Simulation summary

BaMoN3 in C2/m was studied in r2SCAN, where its electric field gradient V_zz at Ba equals -10.3 ×10²¹ V/m², its EFG asymmetry parameter η at the Ba site equals 0.89, its magnitude of C_Q(Ba) equals 58.8 MHz, its highest pure quadrupole resonance frequency of barium equals 33.0 MHz, its electric field gradient V_zz at Mo equals -10.8 ×10²¹ V/m² and its EFG asymmetry parameter η at the Mo site equals 0.68. Within r2SCAN+rVV10, Sr5Si2P6 in Pbam is found to have an energy separation ΔE to the next valence band of 0.00 eV. Within r2SCAN+D3(BJ)-ATM, rhombohedral CdGa4Sb4Te in #160 is found to have a reciprocal of the direction-averaged inverse hole effective mass of 0.068 m0. rhombohedral BaSiF in #166 was studied in HSE06 (remark: doubtful: it includes the strain energy of another functional's geometry), where its formation energy equals -2.15 eV atom⁻¹. tetragonal NaZnCrO4 in #82 was studied in r2SCAN+U, where its formation energy equals -1.82 eV atom⁻¹. MgAl2GeN4 in I-42m (temperature: 300, bands: hse06, doping: 19) was studied in Boltzmann transport at a constant relaxation time (r2SCAN's bands fitted to HSE06's, with spin-orbit coupling), where its S (n_e = 10¹⁹ cm⁻³, T = 300 K, constant τ) equals -257 μV K⁻¹, its conductivity mass of electrons (n = 10¹⁹ cm⁻³, T = 300 K) equals 0.37 m0, its electron Fermi-surface complexity factor (carrier density 10¹⁹ cm⁻³, T = 300 K) equals 2.7, its (S²σ)_max for electron doping (CRTA, τ = 10 fs, T = 300 K) equals 9.7 μW/(cm K²), its maximum n-type power factor along the best axis at 300 K (τ = 10 fs) equals 11.5 μW/(cm K²) and its peak σS² along the most favorable axis relative to σS² along the least favorable axis at equal n-type doping (300 K) equals 1.3. Within HSE06, monoclinic Cs3La2AcS6 in #12 is found to have a computed band gap of 3.41 eV. triclinic C10H12Cl2CuN4O2 in #2 was studied in r2SCAN+rVV10, where its shortest C–H bond length equals 1.08 Å, its shortest C–N bond length equals 1.32 Å, its shortest C–O bond length equals 1.33 Å, its shortest Cu–N bond length equals 2.00 Å and its shortest Cu–Cl bond length equals 2.28 Å. TaNbRhIr in I-4m2 was studied in r2SCAN, where its total DOS at the Fermi energy calculated with SOC equals 0.68 per eV per atom and its cohesive energy including spin-orbit coupling equals 6.94 eV atom⁻¹. Within r2SCAN+rVV10, amorphous Ta2O5-TiO2-WO3 (34.2 mol% WO3 and 31.6 mol% Ta2O5, balance TiO2) (remark: a learned potential made the glass; this method failed its lab check; its conductivities tend to be low) is found to have an AF thermal conductivity at 600 K of 0.771 W/(m·K). orthorhombic KYb2F7 in #65 was studied in r2SCAN, where its K 3p PDOS per atom integrated over occupied states equals 6.0, its occupied K 3p band center relative to the valence band maximum equals -11.42 eV, its Yb 5d PDOS per atom integrated over occupied states equals 0.9, its occupied Yb 5d band center relative to the valence band maximum equals -3.90 eV, its Yb 4f PDOS per atom integrated over occupied states equals 13 and its occupied Yb 4f band center relative to the valence band maximum equals -1.22 eV. trigonal NaInUCl6 in #163 was studied in r2SCAN+U, where its atomic volume equals 32.5 Å³ per atom. Within HSE06+BSE, trigonal Yb2CN2O2 in #164 is found to have a binding energy E_b of the lowest-energy direct exciton of 0.810 eV and a RI at 589 nm (incl. excitons) of 2.058. Within r2SCAN, tetragonal CaCu6Si2 in #123 is found to have a bulk modulus of 118 GPa. Within r2SCAN, cubic FeRuIrGe in #216 is found to have an ε″ (interband, 3 eV) of 21 and an ε″ (interband, 5 eV) of 10. LiCl·2H2O in P21/c was studied in r2SCAN+rVV10, where its density of states effective mass of holes equals 7.2 m0, its VB effective density of states at 300 K equals 4.9e+20 per cm³ and its energy separation ΔE to the next valence band equals 0.00 eV. ScPdCuAu in I-4m2 was studied in r2SCAN, where its g(E_F) equals 0.38 per eV per atom. Within r2SCAN, against HSE06's band edges, interstitial O in tetragonal ordered PbZr0.75Ti0.25O3 in #107 is found to have an acceptor ionisation energy (E_A − E_V) of 1.30 eV and a deepest defect transition level, from the nearer of the VBM and CBM of 1.30 eV. orthorhombic BiMnGaO5 in #55 was studied in r2SCAN+U, where its electron effective mass m_e* along the a direction equals 1.8 m0, its effective mass of electrons along the crystallographic c axis equals 1.8 m0 and its conduction-band effective mass along b equals 2.1 m0. Within r2SCAN with HSE06 band edges, an O-site vacancy in O3-NaRhO2 in #166 is found to have a PL band width W(300 K) for hole capture by the -1 state of 0.40 eV. Within r2SCAN, cubic KSrB12 in #225 is found to have a Sr 4d partial density of states at the Fermi level per eV per Sr atom of 0.032 and a B 2p partial density of states at the Fermi level per eV per B atom of 0.12. cubic SrCl2 was studied in r2SCAN+rVV10, where its atomic volume equals 28.0 Å³ per atom. As measured, it has a volume of 28.30 Å³/atom (diffraction). Within r2SCAN, tetragonal Sr2Pd5As2 in #123 is found to have a Sr 4d partial density of states at the Fermi level per eV per Sr atom of 0.22, a Pd 4d partial density of states at the Fermi level per eV per Pd atom of 0.27, an As 4s partial density of states at the Fermi level per eV per As atom of 0.064 and an As 4p partial density of states at the Fermi level per eV per As atom of 0.49. Within HSE06 + spin-orbit coupling, conduction electrons in monoclinic AgInF4 in #14 is found to have an absolute Seebeck coefficient S(T = 300 K) at doping level N = 1e+18 cm⁻³ of -398 μV K⁻¹, an absolute Seebeck coefficient S(T = 300 K) at doping level N = 1e+19 cm⁻³ of -208 μV K⁻¹ and an absolute Seebeck coefficient S(T = 300 K) at doping level N = 1e+20 cm⁻³ of -65 μV K⁻¹. Within r2SCAN with HSE06 band edges, a N-for-O substitution in monoclinic Na2BeSiO4 in #14 (4e site (0.44, 0.17, 0.93)) (remark: further charges may be stable) is found to have a number of unpaired electrons in the 0 charge state of 1 and a number of unpaired electrons in the -1 charge state of 0.00. Within r2SCAN+rVV10 with HSE06 band edges, Na4OI2(001) [I4/mmm]/Sr3BiN(100) [Pm-3m] is found to have a hole barrier from the film into the substrate of -2.90 eV and an electron barrier from the substrate into the film of 0.101 eV. The (110) surface plane of monoclinic Pt3Si4 in #12 was studied in r2SCAN, where its γ_surf equals 1.10 J m-2. Within r2SCAN+U, cobaltomenite (CoSeO3·2H2O) is found to have an E above hull of 0.0 meV atom⁻¹ and a mass per unit volume of 3.44 g/cm^3. As measured, CoSeO3·2H2O (P21/c) has a density of 3.392 g/cm³ (cobaltomenite, P21/n setting, powder X-ray diffraction). The (100) surface plane of monoclinic MnZr2Se4 in #12 was studied in r2SCAN, where its workfunction equals 3.31 eV. Within HSE06 + spin-orbit coupling, mobile holes (h⁺) in orthorhombic BeSnN2 in #33 is found to have an absolute Seebeck coefficient S(T = 900 K) at doping level N = 1e+18 cm⁻³ of 721 μV K⁻¹, an absolute Seebeck coefficient S(T = 900 K) at doping level N = 1e+19 cm⁻³ of 524 μV K⁻¹, an absolute Seebeck coefficient S(T = 900 K) at doping level N = 1e+20 cm⁻³ of 332 μV K⁻¹ and an absolute Seebeck coefficient S(T = 900 K) at doping level N = 1e+21 cm⁻³ of 166 μV K⁻¹. tetragonal ordered KCaSb0.5P0.5 in #99 was studied in r2SCAN+rVV10, where its electric field gradient V_zz at Ca equals -2.06 ×10²¹ V/m², its EFG asymmetry parameter η at the Ca site equals 0.73, its magnitude of C_Q(Ca) equals 2.04 MHz, its highest pure quadrupole resonance frequency of calcium equals 0.412 MHz, its electric field gradient V_zz at Sb equals 7.35 ×10²¹ V/m² and its EFG asymmetry parameter η at the Sb site equals 0.00. rhombohedral Cs3CeEr3Se8 in #166 was studied in r2SCAN+rVV10, where its atomic volume equals 33.3 Å³ per atom.